Computed values

hexagonal Ce2Zn6Ge3 (P-62m) / r2SCAN / states at the Fermi level per eV per atom of its element (Ce 5d) 0.25 / states at the Fermi level per eV per atom of its element (Ce 4f) 0.21 / states at the Fermi level per eV per atom of its element (Zn 3d) 0.003 / states at the Fermi level per eV per atom of its element (Ge 4s) 0.010 / states at the Fermi level per eV per atom of its element (Ge 4p) 0.064
trigonal RbInGa2I8 (P-3) / r²SCAN+rVV10 / electrons per atom (filled shells, Rb 4p) 6.0 / band centre from the valence band top (filled shells, Rb 4p) -11.09 eV / electrons per atom (filled shells, In 5s) 1.9 / band centre from the valence band top (filled shells, In 5s) -2.63 eV / electrons per atom (filled shells, In 5p) 1.0 / electrons per atom (filled shells, Ga 4s) 1.1
monoclinic Ba4Mg(CN2)4F2 (P2_1/c) / PBEsol ΔSCF, scaled to measurement / estimated energy of Ce³⁺'s lowest 4f-5d absorption 3.87 eV
cubic magnesium fluorosilicate (MgSiF6) (Fm-3m) / SevenNet-0 (machine-learned potential) / lowest optical phonon at the zone centre (negative if imaginary) -59.67 cm⁻¹